First-principles data

Ni2ZnGe [Fm-3m] was studied in r2SCAN, where its λ equals 0.61, its Σλ_ν/λ for the three lowest phonon branches (ν = 1–3) equals 65 %, its superconducting Tc equals 1.8 K, its superconducting critical temperature Tc (anisotropic calculation) equals 2.6 K, its McMillan Tc equals 2.0 K and its Tc (Allen-Dynes) equals 2.1 K. Within r2SCAN+U, SrBiCr2O6 [P1] is found to have a C45 of 2.1 GPa, a C46 of -3.7 GPa and a C56 of -1.4 GPa. Within HSE06+D3, CH3GeNO [Pnma] (under 2 GPa pressure) is found to have a calculated energy band gap of 6.5 eV. Ag3CuSe2 [R32] was studied in HSE03, where its cell volume per atom equals 22 A^3/atom. HfOsGe [P-62m] was studied in r2SCAN, where its shear modulus μ equals 110 GPa, its Young's modulus equals 283 GPa, its ν equals 0.29, its calculated density equals 15 g/cc, its incompressibility K equals 223 GPa and its universal anisotropy index (5G_V/GR + KV/KR − 6) equals 0.08. Within r2SCAN, 211 MAX phase Nb2AlC is found to have a shear modulus μ of 120 GPa, a Young's modulus of 296 GPa, a ν of 0.23, a calculated density of 6.41 g/cc, an incompressibility K of 185 GPa and a universal anisotropy index (5G_V/GR + KV/KR − 6) of 0.16. In the lab, it shows a shear modulus of 117 GPa (polycrystal, ultrasonic speeds of sound), a Young's modulus of 286 GPa, a Poisson's ratio of 0.21, a density of 6.44 g/cm³ (ceramic) and a bulk modulus of 209 GPa (diamond-anvil cell X-ray diffraction). Within r2SCAN+U, inverse spinel NiGa2O4 [Imma] is found to have a hull distance of 97 meV per atom and a calculated density of 6.01 g/cc. KBa3NbO6 [R-3c] was studied in r2SCAN, where its magnitude of the Ba quadrupole coupling constant equals 95.7 MHz, its highest nuclear quadrupole resonance frequency of barium equals 47.9 MHz, its electric field gradient Vzz at Nb equals 1.35 ×10²¹ V/m², its η of the EFG at Nb equals 0.00, its magnitude of the Nb quadrupole coupling constant equals 10.5 MHz and its highest nuclear quadrupole resonance frequency of niobium equals 1.75 MHz. Ni2GeO4 [Fd-3m] was studied in HSE06, where its calculated minimum direct band gap equals 3.88 eV. As–Se–S glass (33 at.% As, 53 at.% Se and 14 at.% S) was studied in r2SCAN+rVV10 (remark: a learned potential made the glass), where its mean Born effective charge (BEC) on arsenic atoms equals 1.84 e, its mean Born effective charge (BEC) on sulfur atoms equals -1.20 e and its mean Born effective charge (BEC) on selenium atoms equals -0.84 e. Within r2SCAN+rVV10, NaB6C6N12H30I [R-3] is found to have a slope of Eg versus pressure of 24.2 meV/GPa, a calculated dE_g/d ln V of -0.38 eV, a calculated rate of change of the minimum vertical gap with the natural logarithm of volume of -0.38 eV and an incompressibility K of 15.8 GPa. Ti2Mn3Ga [P6_3/mmc] was studied in r2SCAN, where its calculated density equals 6.26 g/cc, its E_coh equals 3.88 eV atom⁻¹ and its density of states at the Fermi level equals 0.808 per eV per atom.